* Li3Pd2 (R-3m, no. 166): r²SCAN, harmonic ω_upper/ω_lower of the lowest phonon gap (r2SCAN, 1 if none) 1, zero-point energy (ZPE) calculated with r2SCAN 43.8 meV/atom, vibrational contribution to the entropy at 298 K using the r²SCAN functional 136.5 J/(mol K)
* AlSb (F-43m): DFT (PBEsol) directionally averaged linear coefficient of thermal expansion (CTE) at 300 K 3.939 10⁻⁶/K, overall Grueneisen parameter (T = 300 K) 0.494, molar heat capacity at constant pressure and 300 K 45.64 J/(mol K), absolute entropy at 298.15 K 66.54 J/(mol K) [experiment: linear thermal expansion coefficient = 4.2 10⁻⁶/K (300 K), Grüneisen parameter = 0.6 (high-temperature value, thermal expansion), heat capacity = 48.4 J/(mol K) (zincblende), standard entropy = 63 J/(mol K) (zincblende, 298 K)]
* B6Sb5As (Cm, no. 8): DFT (PBEsol) mean electronic dielectric constant ε_∞ 11.24, directionally averaged linear coefficient of thermal expansion (CTE) at 300 K 4.449 10⁻⁶/K, overall Grueneisen parameter (T = 300 K) 0.829, molar heat capacity at constant pressure and 300 K 221.9 J/(mol K), absolute entropy at 298.15 K 238.7 J/(mol K), static refractive index n(0) averaged over directions 3.353
* Cs2NaCeF6 (Fm-3m, no. 225): harmonic phonons (r²SCAN+U, with PBEsol+U's Born charges) ratio of upper to lower edge of the lowest phonon band gap (r2SCAN+U, 1 if no gap) 1.38, zero-point vibrational energy (ZPVE) calculated with r2SCAN+U 30.8 meV/atom, vibrational entropy at 298 K (r2SCAN+U) 377 J/(mol K), harmonic lattice specific heat at T = 298 K at the r²SCAN+U level 232 J/(mol K)
* beta-SrBr2 (Fm-3m): PET-OMAD-S (machine-learned potential) lowest q = 0 optical phonon frequency ν_opt (minus sign if imaginary) 104.6 1/cm, directionally averaged linear coefficient of thermal expansion (CTE) at 300 K 27.68 10⁻⁶/K, overall Grueneisen parameter (T = 300 K) 2.040, molar heat capacity at constant pressure and 300 K 77.31 J/(mol K), absolute entropy at 298.15 K 143.28 J/(mol K) [experiment: SrBr2 (P4/n): heat capacity = 76.9 J/(mol K) (298.15 K), standard entropy = 135.1 J/(mol K) (298 K)]
* LaAcAl2O6 (Fm-3m): r²SCAN, harmonic, at constant volume r2SCAN harmonic phonon heat capacity at 298 K 189 J/(mol K)
* MoHfC2 (P-3m1, no. 164): DFT (PBEsol) lowest q = 0 optical phonon frequency ν_opt (minus sign if imaginary) 86.75 1/cm, directionally averaged linear coefficient of thermal expansion (CTE) at 300 K 6.237 10⁻⁶/K, α_⊥c(300 K) 3.959 10⁻⁶/K, c-axis coefficient of thermal expansion (CTE) at 300 K 10.79 10⁻⁶/K, overall Grueneisen parameter (T = 300 K) 1.829, molar heat capacity at constant pressure and 300 K 79.80 J/(mol K)
* BaReO3Cl3 (Cm, no. 8): a learned potential, harmonic, at constant volume, on a structure that the potential relaxed and DFT didn't harmonic phonon heat capacity at 298 K calculated with a machine-learned potential 167.2 J/(mol K)
* Zr2VB6 (R-3m, no. 166): DFT (PBEsol) directionally averaged linear coefficient of thermal expansion (CTE) at 300 K 5.281 10⁻⁶/K, overall Grueneisen parameter (T = 300 K) 1.429, molar heat capacity at constant pressure and 300 K 144.90 J/(mol K), absolute entropy at 298.15 K 107.28 J/(mol K)
* YIr2Si2 (I4/mmm): PBEsol with the coupling to phonons linear specific heat coefficient 6.41 mJ/(mol K²) [experiment: YIr2Si2 (P4/nmm): Sommerfeld coefficient = 8 mJ/(mol K²) (from the heat capacity, on a polycrystal)]
* LaRh2Si2 (I4/mmm, no. 139): DFT (PBEsol) lowest q = 0 optical phonon frequency ν_opt (minus sign if imaginary) 125.5 1/cm, directionally averaged linear coefficient of thermal expansion (CTE) at 300 K 8.271 10⁻⁶/K, overall Grueneisen parameter (T = 300 K) 1.583, molar heat capacity at constant pressure and 300 K 115.70 J/(mol K), absolute entropy at 298.15 K 142.75 J/(mol K)
* 3R-CuRhO2: PBEsol, harmonic ω_upper/ω_lower for the first phonon band gap (PBEsol, 1 if none) 1.26, phonon zero-point energy (ZPE) with the PBEsol functional 68.7 meV/atom, harmonic lattice entropy at 298 K from PBEsol phonons 80.0 J/(mol K)
* hexagonal titanium diboride (TiB2), at 5 gigapascals: PET-OMAD-S (machine-learned potential) lowest q = 0 optical phonon frequency ν_opt (minus sign if imaginary) 515.9 1/cm, directionally averaged linear coefficient of thermal expansion (CTE) at 300 K 5.299 10⁻⁶/K, α_⊥c(300 K) 2.131 10⁻⁶/K, c-axis coefficient of thermal expansion (CTE) at 300 K 11.63 10⁻⁶/K, overall Grueneisen parameter (T = 300 K) 1.420, molar heat capacity at constant pressure and 300 K 43.44 J/(mol K) [experiment: TiB2 (P6/mmm) at ambient pressure: linear thermal expansion coefficient = 8.1 10⁻⁶/K (commercial ceramic), linear thermal expansion coefficient = 6.63 10⁻⁶/K (polycrystal, in the basal plane, 298 to 1023 K, high-temperature X-ray diffraction), linear thermal expansion coefficient = 8.65 10⁻⁶/K (polycrystal, along c, 298 to 1023 K, high-temperature X-ray diffraction), heat capacity = 44.15 J/(mol K) (298.15 K)]
* WC-type MoN (P-6m2): PET-MAD, harmonic (on a structure that the potential relaxed and DFT didn't) upper-to-lower edge frequency ratio of the lowest phonon band gap (machine-learning potential, 1 if no gap) 1, E_ZP (ML potential) 54.2 meV/atom, vibrational contribution to the entropy at T = 298 K (ML potential) 43.6 J/(mol K), harmonic phonon heat capacity at 298 K calculated with a machine-learned potential 41.6 J/(mol K)
* InP (indium phosphide): DFT (PBEsol) directionally averaged linear coefficient of thermal expansion (CTE) at 300 K 4.467 10⁻⁶/K, overall Grueneisen parameter (T = 300 K) 0.605, molar heat capacity at constant pressure and 300 K 45.32 J/(mol K), absolute entropy at 298.15 K 64.54 J/(mol K) [experiment: linear thermal expansion coefficient = 4.55 10⁻⁶/K (zinc blende, 300 K), Grüneisen parameter = 0.6 (high-temperature value, thermal expansion), heat capacity = 47 J/(mol K) (300 K, calorimetry), standard entropy = 59.8 J/(mol K) (298.15 K, evaluated compilation)]
* NaCl-type cesium fluoride (CsF): DFT (PBEsol) directionally averaged linear coefficient of thermal expansion (CTE) at 300 K 34.73 10⁻⁶/K, overall Grueneisen parameter (T = 300 K) 1.777, molar heat capacity at constant pressure and 300 K 51.30 J/(mol K), absolute entropy at 298.15 K 92.40 J/(mol K) [experiment: linear thermal expansion coefficient = 31.7 10⁻⁶/K, Grüneisen parameter = 1.49 (298.15 K, thermodynamic), heat capacity = 12.21 cal/(mol K) (298 K), standard entropy = 92.8 J/(mol K) (298 K)]
* ilmenite magnesium titanate (MgTiO3), at 7.5 gigapascals: PET-OMAD-S (machine-learned potential) lowest q = 0 optical phonon frequency ν_opt (minus sign if imaginary) 224.0 1/cm, directionally averaged linear coefficient of thermal expansion (CTE) at 300 K 7.271 10⁻⁶/K, overall Grueneisen parameter (T = 300 K) 1.417, molar heat capacity at constant pressure and 300 K 90.55 J/(mol K), absolute entropy at 298.15 K 71.25 J/(mol K) [experiment: MgTiO3 (R-3) at ambient pressure: linear thermal expansion coefficient = 9.2 10⁻⁶/K (313 to 673 K, commercial dielectric ceramic grade), heat capacity = 91.19 J/(mol K) (298 K); MgTiO3 (geikielite, rhombohedral, R-3) at ambient pressure: standard entropy = 17.82 cal/(mol K) (298 K)]
* B2 thorium monotelluride (ThTe): PBEsol, harmonic ω_upper/ω_lower for the first phonon band gap (PBEsol, 1 if none) 1, phonon zero-point energy (ZPE) with the PBEsol functional 19.4 meV/atom, harmonic lattice entropy at 298 K from PBEsol phonons 86.2 J/(mol K)
* Zr4NbZn3 (Im-3m): a learned potential, quasi-harmonic to first order, at constant pressure, on a structure that the potential relaxed and DFT didn't MLIP-predicted specific heat at constant pressure at 300 K 193.6 J/(mol K)
* RuRh3As12 (R-3): PBEsol, quasi-harmonic to first order, at constant pressure, with the electrons' part, if any heat capacity at constant pressure at 300 K by PBEsol 374 J/(mol K)
* SiGe (P-6m2, no. 187): DFT (PBEsol) absolute entropy at 298.15 K 51.78 J/(mol K)
* stannite-type copper zinc germanium selenide (Cu2ZnGeSe4): DFT (PBEsol) lowest q = 0 optical phonon frequency ν_opt (minus sign if imaginary) 60.91 1/cm, directionally averaged linear coefficient of thermal expansion (CTE) at 300 K 7.864 10⁻⁶/K, overall Grueneisen parameter (T = 300 K) 0.899, molar heat capacity at constant pressure and 300 K 190.40 J/(mol K), absolute entropy at 298.15 K 293.84 J/(mol K)
* Y7ScO12 (R-3): r²SCAN, harmonic ω_upper/ω_lower of the lowest phonon gap (r2SCAN, 1 if none) 1.03, zero-point energy (ZPE) calculated with r2SCAN 60.9 meV/atom, vibrational contribution to the entropy at 298 K using the r²SCAN functional 388 J/(mol K)
* CrNiRh (Pmma): PET-OMat, harmonic, at constant volume, on a structure that the potential relaxed and DFT didn't harmonic phonon heat capacity at 298 K calculated with a machine-learned potential 70.2 J/(mol K)
* YAl2C2 (P-3m1, no. 164): r²SCAN, quasi-harmonic to first order, at constant pressure, with the electrons' part, if any C_p(300 K) from r2SCAN 94.0 J/(mol K)
* GdF3 (gadolinium fluoride) (P63/m, no. 176): r²SCAN, quasi-harmonic to first order, at constant pressure, with the electrons' part, if any C_p(300 K) from r2SCAN 87.6 J/(mol K) [experiment: GdF3 (Pnma): heat capacity = 88.4 J/(mol K) (298.15 K)]
* Gd2Mn2I (P63/mmc, no. 194): PET-OMat, quasi-harmonic to first order, at constant pressure (on a structure that the potential relaxed and DFT didn't) MLIP-predicted specific heat at constant pressure at 300 K 124.5 J/(mol K)
* MgPd6PbB (F-43m, no. 216): PBEsol, quasi-harmonic to first order, at constant pressure, with the electrons' part, if any heat capacity at constant pressure at 300 K by PBEsol 213.3 J/(mol K)
* Ba2HfO4 (I4/mmm, no. 139): DFT (PBEsol) lowest q = 0 optical phonon frequency ν_opt (minus sign if imaginary) 83.38 1/cm, directionally averaged linear coefficient of thermal expansion (CTE) at 300 K 9.567 10⁻⁶/K, overall Grueneisen parameter (T = 300 K) 1.614, molar heat capacity at constant pressure and 300 K 152.39 J/(mol K), absolute entropy at 298.15 K 203.35 J/(mol K)
* rock-salt RbBr (Fm-3m): PET-OMAD-S (machine-learned potential) directionally averaged linear coefficient of thermal expansion (CTE) at 300 K 43.66 10⁻⁶/K, overall Grueneisen parameter (T = 300 K) 1.676, molar heat capacity at constant pressure and 300 K 52.66 J/(mol K), absolute entropy at 298.15 K 108.86 J/(mol K) [experiment: linear thermal expansion coefficient = 39 10⁻⁶/K (295 K, compiled room-temperature measurements), Grüneisen parameter = 1.47 (300 K), heat capacity = 52.84 J/(mol K) (298 K), standard entropy = 109.96 J/(mol K) (298 K)]
* Ti2HfCN2 (I4/mmm, no. 139): DFT (PBEsol) lowest q = 0 optical phonon frequency ν_opt (minus sign if imaginary) 188.1 1/cm, directionally averaged linear coefficient of thermal expansion (CTE) at 300 K 7.475 10⁻⁶/K, overall Grueneisen parameter (T = 300 K) 2.024, molar heat capacity at constant pressure and 300 K 115.92 J/(mol K), absolute entropy at 298.15 K 107.70 J/(mol K)
* Na2LiPr3Cl12 (P3, no. 143), temperature: 300: self-consistent phonons (a learned potential corrected by PBEsol, on DFT's structure as the potential relaxed it when warm) S_vib(300 K) from SCPH with a PBEsol-corrected MLIP 637 J/(mol K), degree of anharmonicity at 300 K neglecting zero-point vibrations, from SCPH with a PBEsol-corrected machine-learning potential 0.44